Formula; Symmetry; System; Theory; Remark; Result; expt.
AlMnSi; #107; -; HSE; -; "hole Fermi surface complexity factor (HSE06) 3.4; smallest principal hole effective mass (HSE06) 0.87 m_e; smallest HSE06 direct gap between the top two valence bands near the band edge 0.30 eV; assured valence-band Fermi surface complexity factor N_v*K* from HSE06 2.2; assured hole density-of-states effective mass (HSE06) 2.00 m_e"; -
La3RhGa3; C2/m; -; r²SCAN; -; "mean Bader basin volume V_Bader of La 25.2 Å^3; mean Bader basin volume V_Bader of Rh 24.4 Å^3; mean Bader basin volume V_Bader of Ga 25.2 Å^3"; -
AuFe₂La₅; #140; -; r²SCAN; -; net magnetic moment μ 0.00 μ_B/atom; -
Ta₂Zr₄Si₄C; #12; -; GGA-PBEsol; -; "speed of sound (longitudinal, polycrystalline) 4.922 km/s; polycrystalline transverse sound velocity 2.586 km/s; Debye temperature from elastic wave velocities 327.9 K"; -
TbLiSe₂; #166; -; r²SCAN; -; largest ω_LO among the polar modes 311 1/cm; -
AuRu on amorphous HfO2; -; -; r²SCAN; a learned potential made the glass; "vacuum work function of the separated metal slab 4.864 eV; rigid work of separation 0.593 J m⁻²"; -
Sc₆Ge₂As₃Te; #12; -; r²SCAN; -; "unscreened Drude plasma frequency ħω_p 2.81 eV; minimum unscreened plasma energy over polarizations 2.40 eV; first (lowest) plasmon energy 16.84 eV; total solar absorptance of an opaque surface 56 %; visible light transmittance of a 10 nm film 35 %; width of the photon-energy range with hyperbolic dispersion 0.00 eV"; -
Sn₂PaRb₃S₆; #12; -; r²SCAN+rVV10; -; "44 component of the elastic stiffness tensor in Voigt notation 23.7 GPa; 55 component of the elastic stiffness tensor in Voigt notation 24.7 GPa; 66 component of the elastic stiffness tensor in Voigt notation 21.8 GPa; 15 component of the elastic stiffness tensor in Voigt notation -9.9 GPa; 25 component of the elastic stiffness tensor in Voigt notation 11.0 GPa; 35 component of the elastic stiffness tensor in Voigt notation 1.4 GPa"; -
monoclinic HfO2; P21/c; Si on Hf's site next to Y on Hf's site; HSE; -; "total magnetization for charge state q = +2 3 Bohr magnetons; total magnetization for charge state q = 0 1 Bohr magnetons; total magnetization for charge state q = -1 0 Bohr magnetons"; -
AlPtTa; #216; -3.6% [110] uniaxial strain, lateral dimensions fixed; mBEEF; doubtful: the gap is so narrow that the bands may be crossed or inverted; calculated bandgap energy 0.13 eV; -
Sr3Pt4Ge2; C2/m; -; r²SCAN; -; "5d orbital population per Pt atom (occupied states) 9.2; mean energy of the filled platinum 5d states measured from the Fermi level -3.21 eV; 4s orbital population per Ge atom (occupied states) 1.6; mean energy of the filled germanium 4s states measured from the Fermi level -9.01 eV; 4p orbital population per Ge atom (occupied states) 3.2; mean energy of the filled germanium 4p states measured from the Fermi level -3.43 eV"; -
Hf2AlSi2; Immm; dilute B solute on Si's site; r²SCAN; with a chemical potential of 0.0 eV for the replaced atom; solution energy relative to the elemental solute 0.24 eV; -
InHg₂AgS₄; #8; hole transport; HSE06+SOC; -; "S at carrier concentration 1e+18 cm⁻³ and T = 900 K 65 μV K⁻¹; S at carrier concentration 1e+19 cm⁻³ and T = 900 K 464 μV K⁻¹; S at carrier concentration 1e+20 cm⁻³ and T = 900 K 288 μV K⁻¹; S at carrier concentration 1e+21 cm⁻³ and T = 900 K 126 μV K⁻¹"; -
VP₂H₈Br₆; #87; -; r²SCAN+rVV10; -; atomic volume 17.5 Å3/atom; -
CuCaF₅; #15; -; r²SCAN; -; gravimetric heat capacity at constant volume (298 K) 0.739 kJ/(kg K); -
barium ditelluride; #140; -; r²SCAN+SOC; The undoped crystal's own electrons and holes change the coefficient by 10 μV/K or more up to 10¹⁸ per cm³ at 600 K and up to 10¹⁹ at 900 K, and the second set's often at heavier doping and lower temperature too. Those values hang on the gap, and on giving electrons and holes the same relaxation time. r2SCAN usually makes a gap too narrow. HSE06 gives these bands a gap of 1.06 eV; "σ_a/τ (undoped, 600 K) 0.014 ×10¹⁸ per Ω m s; σ_a/τ (undoped, 900 K) 0.26 ×10¹⁸ per Ω m s; conductivity-to-relaxation-time ratio (undoped, c direction, 600 K) 0.0023 ×10¹⁸ per Ω m s; conductivity-to-relaxation-time ratio (undoped, c direction, 900 K) 0.037 ×10¹⁸ per Ω m s"; -
AlAgSTe; #24; -; r²SCAN; -; directionally averaged hole effective mass (harmonic mean) 0.510 m_e; -
wurtzite AlN; P63mc; B on Al's site next to B on Al's site; HSE; -; "binding energy of the complex (B_{Al}⁰ + B_{Al}⁺¹ ⇌ (B_{Al}-B_{Al})⁺¹, positive if bound) 0.68 eV; binding energy of the complex (B_{Al}⁰ + B_{Al}⁰ ⇌ (B_{Al}-B_{Al})⁰, positive if bound) -0.11 eV"; -
Zn₆Au₅Ag; #65; -; r²SCAN; -; "unscreened Drude plasma frequency ħω_p 8.75 eV; minimum unscreened plasma energy over polarizations 8.62 eV; first (lowest) plasmon energy 11.47 eV; localised surface plasmon Q factor (−ε_1/ε_2) for 633 nm light 1.2; total solar absorptance of an opaque surface 18 %; visible light transmittance of a 10 nm film 30 %"; -
LaCa₃P₃; #198; T/K = 600; r²SCAN; -; "median mean free path of heat carriers 9.0 nm; median speed of heat-carrying phonons 2.6 km/s; thermal-conductivity-weighted median phonon lifetime 2.8 ps"; -
beta-beryllium oxide; -; -; r²SCAN; -; atomic volume 7.1 Å3/atom; volume = 6.97 Å³/atom (diffraction)
zinc-blende ZnS; -; sodium atom occupying a zinc lattice site (Na_{Zn}); HSE; -; total magnetization for charge state q = -1 0 Bohr magnetons; -
Mg₄Y₃Ca; #123; -; r²SCAN; metallic, and in good metals electrons carry most of the heat; "K/μ 1.53; longitudinal sound velocity v_L 5.02 km/s; speed of sound (transverse waves) 2.97 km/s; Debye sound velocity v_D 3.29 km/s; θ_Debye 320 K; minimum lattice thermal conductivity κ_min 0.65 W/m-K"; -
Ga₂Zn₂Ag₃; #12; -; r²SCAN; -; "shear modulus 22.0 GPa; Young's modulus E 60.9 GPa; Poisson's ratio 0.39; density 8.66 g/cm³; bulk modulus (K) 86.0 GPa; elastic anisotropy index Aᵁ 2.0"; -
ordered Zr₀.₅Ti₀.₅V₂Mo₃; #12; -; optB88-vdW; -; calculated bandgap energy 0.00 eV; -
ZnY₂O₄; #12; samarium atom occupying an yttrium lattice site (Sm_{Y}), 4i site, fractional coordinates 0.34, 0, 0.19, growth regime where this defect forms most readily; r²SCAN with HSE06 band edges; further charges may be stable; formation energy for E_F in the middle of the band gap 0.03 eV; -
ScAgP₂Se₆; #163; nitrogen atom occupying a selenium lattice site (N_{Se}), at the allowed chemical potentials that minimize its formation energy; r²SCAN+rVV10 with HSE06 band edges; -; "energy of formation for net charge 0 with the electron chemical potential at the VBM 2.38 eV; energy of formation for net charge -1 with the electron chemical potential at the VBM 2.52 eV"; -
Ga₂TiIn; #123; -; MS-B86bl; -; atomic volume 17.5 Å3/atom; -
RhFr₂O₃; #63; -; r²SCAN+rVV10; -; electron mass parallel to the c-axis 30 m_e; -
CuLa₂S₄(001) surface; #14; top layer S, then S and La, from the bulk band edges; HSE; -; surface ionization potential (IP) 5.50 eV; -
InRe₃Y₂; #166; gap: HSE06, wavelength: 352, period: 96, width: 29, height: 145; r²SCAN, with independent particles; -; "film n at 352 nm 2.81; k (film, λ = 352 nm) 2.71"; -
K₄Cs₂I₅Br; #38; -; HSE; -; calculated bandgap energy 4.78 eV; -